{"formula": "K3AuSn4", "sg": "#59", "case": "(0 1 0)-oriented surface, K-terminated, with Sn beneath, from the bulk band edges", "xc": "r²SCAN", "remark": "The ionisation energy lies outside the usual range, so it may be wrong", "surface ionization energy [eV]": 1.70}
{"formula": "C14H16CdN2O6S", "sg": "C2/c", "case": "(100) surface, ending in 2 H over C2H, H and H, from the bulk band edges", "xc": "r2SCAN+rVV10", "surface ionization energy [eV]": 5.34}
{"formula": "Cu3Fe4V6O24", "sg": "#1", "case": "(0 1 -1)-oriented surface, O-terminated, with half a layer of Cu2O2 and VO beneath, from the bulk band edges", "xc": "HSE", "surface ionization energy [eV]": 7.90}
{"formula": "hafnium titanate", "sg": "#65", "case": "(1 1 0)-oriented surface, O-terminated, with Hf beneath, from the bulk band edges", "xc": "r²SCAN", "surface ionization energy [eV]": 7.97}
{"formula": "AgCuCdSiSe4", "sg": "#82", "case": "(0 0 1)-oriented surface, terminated by Ag (out of AgCu), with 2 Se beneath, from the bulk band edges", "xc": "r²SCAN", "surface ionization energy [eV]": 4.82}
{"formula": "3R-WS2", "sg": "R3m", "case": "sheet, 2 layers", "xc": "r2SCAN+D3(BJ)", "remark": "doubtful", "surface ionization energy [eV]": 5.48, "lab value": "WS2 (R3m): surface ionisation energy 5.74 eV (film, 1 layer)"}
{"formula": "monoclinic cesium tin trichloride", "sg": "#14", "case": "(0 1 0)-oriented surface, terminated by half a layer of Cs, with SnCl beneath, from the bulk band edges", "xc": "r2SCAN+rVV10", "surface ionization energy [eV]": 5.31, "lab value": "CsSnCl3 (Pm-3m): surface ionisation energy 6.44 eV (film, UPS aligned with DFT DOS)"}
{"formula": "Nb2SiSe4", "sg": "#14", "case": "(0 0 1)-oriented surface, terminated by 2 Se, with Nb2Si beneath, from the bulk band edges", "xc": "HSE", "surface ionization energy [eV]": 4.87}
{"formula": "CoAs2O6", "sg": "#162", "case": "(10-11)-oriented surface, O-terminated, with O and As beneath, from the bulk band edges", "xc": "r2SCAN+U", "surface ionization energy [eV]": 8.04}
{"formula": "3R-AgRhO2", "case": "(0001)-oriented surface, Ag-terminated, with O beneath, from the bulk band edges", "xc": "HSE", "surface ionization energy [eV]": 5.45}
{"formula": "Na2CuV2O4F6·2H2O", "sg": "#14", "case": "(1 0 0)-oriented surface, F-terminated, with Na beneath, from the bulk band edges", "xc": "r²SCAN", "surface ionization energy [eV]": 6.53}
{"formula": "Ga2GeTe", "sg": "#122", "case": "(0 0 1)-oriented surface, terminated by half a layer of Ga, with GeTe beneath, from the bulk band edges", "xc": "r2SCAN+rVV10", "surface ionization energy [eV]": 4.62}
{"formula": "ZrSnF6", "sg": "P2/c", "case": "(001) surface, ending in F over F and F, from the bulk band edges", "xc": "HSE", "surface ionization energy [eV]": 8.42}
{"formula": "K2MnHgCl6", "sg": "#2", "case": "(1 1 0)-oriented surface, 7.2 Å film", "xc": "r²SCAN", "remark": "not the ground state", "surface ionization energy [eV]": 6.43}
{"formula": "Sn2SiS4", "sg": "#14", "case": "(1 1 0)-oriented surface, Sn-terminated, with S beneath, from the bulk band edges", "xc": "HSE", "surface ionization energy [eV]": 5.73}
{"formula": "Bi2InS4Cl", "sg": "C2/m", "case": "(10-1) surface, ending in S over S and Bi, from the bulk band edges", "xc": "HSE", "surface ionization energy [eV]": 7.10}
{"formula": "C6H6CuN5", "sg": "#59", "case": "(0 1 1)-oriented surface, terminated by 3 H (out of CuH5), with C, N (out of C2NH), C, C2H (out of C2NH), 2 N, N, half a layer of C, CuH2 (out of CuH5) and C beneath, from the bulk band edges", "xc": "HSE", "surface ionization energy [eV]": 4.78}
{"formula": "triclinic nickel metavanadate", "case": "(0 1 0)-oriented surface", "xc": "r2SCAN+U", "surface ionization energy [eV]": 7.80}
{"formula": "Be5Te3Se2", "sg": "#5", "case": "(1 0 1)-oriented surface", "xc": "r2SCAN+rVV10", "surface ionization energy [eV]": 5.77}
{"formula": "Sr3SiO", "sg": "#62", "case": "(1 0 0)-oriented surface", "xc": "r²SCAN", "surface ionization energy [eV]": 1.85}
{"formula": "calcium tungsten oxide", "sg": "#88", "case": "(1 0 1)-oriented surface, O-terminated, with O, W and O beneath, from the bulk band edges", "xc": "HSE", "surface ionization energy [eV]": 10.43}
{"formula": "ZrTi2Sn2Se10", "case": "sheet", "xc": "r²SCAN", "ionization energy [eV]": 6.00}
{"formula": "BaO", "case": "(10-10) film, about 8 Å thick, with Pb for the outermost Ba", "xc": "r²SCAN", "ionization energy [eV]": 4.63}
{"formula": "Ca3AsBr3", "sg": "Pm-3m", "case": "(100) surface, ending in CaBr2 over Ca2AsBr, from the bulk band edges", "xc": "HSE", "surface ionization energy [eV]": 4.47}